First-principles data

Ni2AuIn (P6mm), (10-10) surface, 14.6 Å film by PET-OMat-S (machine-learned potential) => surface formation energy 1.1 J/m²
CsTa(PO4)2 (C2/m) by r²SCAN shifted to the HSE06 gap => direct absorption onset at α = 1 μm⁻¹ 5.30 eV, theoretical absorption onset relative to the band gap 0.18 eV, direct absorption onset at α = 10 μm⁻¹ 5.47 eV, direct-transition absorption coefficient α(589 nm) 0.00 per μm, ideal PCE at 0.5 μm absorber thickness (direct transitions only) 0.0 %
BaCuTeF (P4/nmm) by DFT-r2SCAN => Cu quadrupolar coupling constant CQ (absolute value) 0.417 MHz, max. NQR freq. (Cu) 0.209 MHz, Vzz(Te) -2.49 ×10²¹ V/m², EFG asymmetry parameter η at the Te site 0.00, Vzz(F) 0.20 ×10²¹ V/m², EFG asymmetry parameter η at the F site 0.00
Ca3AsP (P21/c), at T = 600 K by r²SCAN+rVV10 => single-grain lattice thermal conductivity κl (a axis, 100 nm grain) 1.2 W/(m·K), lattice thermal conductivity along the b axis within a single 100 nm grain 1.0 W/(m·K), lattice thermal conductivity along the c axis within a single 100 nm grain 1.3 W/(m·K)
MoPd12In3 (P4/mmm) by DFT-r2SCAN => mean-field critical temperature 137 K, ΘCW 137 K, width of the magnon spectrum 212 meV
ordered KI0.25Br0.75 (Cmmm) by DFT-HSE06 => theoretical min. direct gap 5.10 eV, theoretical electronic band gap Eg with SOC included 4.86 eV, theoretical lowest direct bandgap including spin-orbit interaction 4.86 eV
Sr4CoIr3O12 (P-1) by r²SCAN+U => elastic constant C25 -2.6 GPa, elastic constant C34 -10.7 GPa, elastic constant C35 -1.8 GPa, elastic constant C36 2.4 GPa
amorphous Ge46Se49Te5 by r²SCAN+rVV10 (remark: a learned potential made the glass) => mean Born charge of Ge 2.18 e, mean Born charge of Se -1.90 e, mean Born charge of Te -1.37 e
amorphous Al60Y26Si14 oxynitride with 32% N by r²SCAN+rVV10 (remark: a learned potential made the glass) => ion-clamped dielectric constant 3.58, ε_static 11.9
PtAg2Cu (Cmmm) by MS2 => mean density of states in a window of roughly ±0.2 eV centred on EF 0.329 states/eV per atom, Fermi-surface average of vF 8.036 10⁵ m/s
trilithium tantalate (C2/m), +2% (001) biaxial strain, out-of-plane dimension fixed by DFT-PBEsol => theoretical lowest direct band-gap energy E_dir 2.891 eV [experimental value: unstrained Li3TaO4 (alloy, Fm-3m): smallest direct gap 4.95 eV (diffuse reflectance)]
CsRb2CdH5 (I4/mcm), Rb_i, atomic chemical potentials pinned by the products of host decomposition by r²SCAN with HSE06 band edges => defect formation energy at the valence band maximum (q = +1) -0.46 eV, defect formation energy at the valence band maximum (q = 0) 3.12 eV
terlinguaite (Hg2OCl) by DFT-r2SCAN => 5d-projected electron count per Hg site in the occupied bands 9.9, DOS-weighted average of E − E_VBM over occupied Hg 5d states -5.58 eV, 2p-projected electron count per O site in the occupied bands 5.2, DOS-weighted average of E − E_VBM over occupied O 2p states -2.46 eV, 3p-projected electron count per Cl site in the occupied bands 5.7, DOS-weighted average of E − E_VBM over occupied Cl 3p states -1.84 eV
Zr3RhN (Cmcm) by DFT-r2SCAN => ε2^inter(0.5 eV) 58, ε2^inter(0.75 eV) 42, ε2^inter(1 eV) 33, ε2^inter(1.25 eV) 33, ε2^inter(1.5 eV) 28, ε2^inter(2 eV) 18
LaAg3 (P63/mmc) by DFT-r2SCAN => average volume per atom 23 Å³ per atom
epsilon-molybdic oxide, Bi_Mo, Bi doping level: 12.5% by PBEsol+SOC (remark: doubtful: differences from other cells or methods may come from unequal k-meshes, smearings or other settings) => largest on-site spin moment 0.685 μ_B
ordered VSe0.5S1.5 (C2/m) by DFT-HSE06 => theoretical E_gap 0.0 eV
MnGaN2 (Pna21) by Meep, on r²SCAN with the gap of HSE06 => WGP extinction ratio at λ = 193 nm 37.4 dB, wire-grid pass-axis transmission (193 nm) 26 %
BaRuGa3 (Cm) by DFT-r2SCAN => minimum Ru–Ga interatomic distance 2.40 Å, minimum Ba–Ga interatomic distance 3.29 Å
Cs2TiSb2 (Ibam) by r²SCAN+rVV10 => Vzz(Cs) -3.88 ×10²¹ V/m², EFG asymmetry parameter η at the Cs site 0.54, Cs quadrupolar coupling constant CQ (absolute value) 0.322 MHz, max. NQR freq. (Cs) 0.067 MHz, Vzz(Ti) -3.23 ×10²¹ V/m², EFG asymmetry parameter η at the Ti site 0.23
Zn(0001) on SrVO3(110) (cubic perovskite structure) by r²SCAN+rVV10 => ideal work of separation (W_sep) 0.63 J/m², Wad (capped at 2γ_metal) 0.63 J/m², wetting angle θ 84 degrees, equilibrium interface separation deq 2.35 Å
HoPtGe2 (Immm) by DFT-r2SCAN => average imaginary part of the interband relative permittivity (800–2500 nm) 22
ScPtSi2 (Cmcm) by DFT-r2SCAN => Drude plasma energy ħΩ_p 4.26 eV, RMS Fermi velocity 5.67 ×10⁵ m/s, λ × ρ0 16.6 ×10⁻¹⁶ Ω m², plasma frequency along the direction where it is lowest 2.80 eV, maximum plasma frequency 5.10 eV, ρλ along the most favorable axis 11.5 ×10⁻¹⁶ Ω m²
cubic tripotassium antimonide by r²SCAN and r²SCAN+rVV10 => high-frequency relative permittivity 5.82, ionic contribution to the dielectric constant 8.43, refractive index 2.41, optical anisotropy Δn 0.000, R (below Eg) 0.171, αe 21.7 Å³ per formula unit
HgBeSe2 (Pna21) by DFT-r2SCAN => mean force-constant self-term for Hg 70 N/m, mean force-constant self-term for Be 106 N/m, mean force-constant self-term for Se 134 N/m
LiPd2Tl(100) (I4/mmm) by DFT-r2SCAN => workfunction 3.8 eV
double perovskite Ba2NiOsO6 by r²SCAN+U => PDOS(EF) of barium 5d orbitals per eV per atom of Ba 0.096, PDOS(EF) of nickel 3d orbitals per eV per atom of Ni 0.045, PDOS(EF) of osmium 5d orbitals per eV per atom of Os 2.56, PDOS(EF) of oxygen 2p orbitals per eV per atom of O 0.50
Ba2UO2(PO4)2 (P-1), electrons by r²SCAN + SOC (remark: The electrons are so heavy that they may hop rather than move in bands, which the calculation assumes) => Seebeck coefficient at 900 K and a carrier concentration of 1e+18 cm⁻³ -797 μV/K, Seebeck coefficient at 900 K and a carrier concentration of 1e+19 cm⁻³ -599 μV/K, Seebeck coefficient at 900 K and a carrier concentration of 1e+20 cm⁻³ -400 μV/K, Seebeck coefficient at 900 K and a carrier concentration of 1e+21 cm⁻³ -196 μV/K
Ti4CoRh3 (P4/mmm) by r²SCAN + SOC => spin magnetisation 0.06 T
AgBi2F8 (C2/m) by DFT-r2SCAN => minimum Ag–F interatomic distance 2.20 Å, minimum Bi–F interatomic distance 2.31 Å
FeSi-type rhodium monogermanide(201) by DFT-r2SCAN => surface formation energy 1.3 J/m²
La2Au3 (R-3m) by DFT-r2SCAN => formation energy from the elements -0.8 eV per atom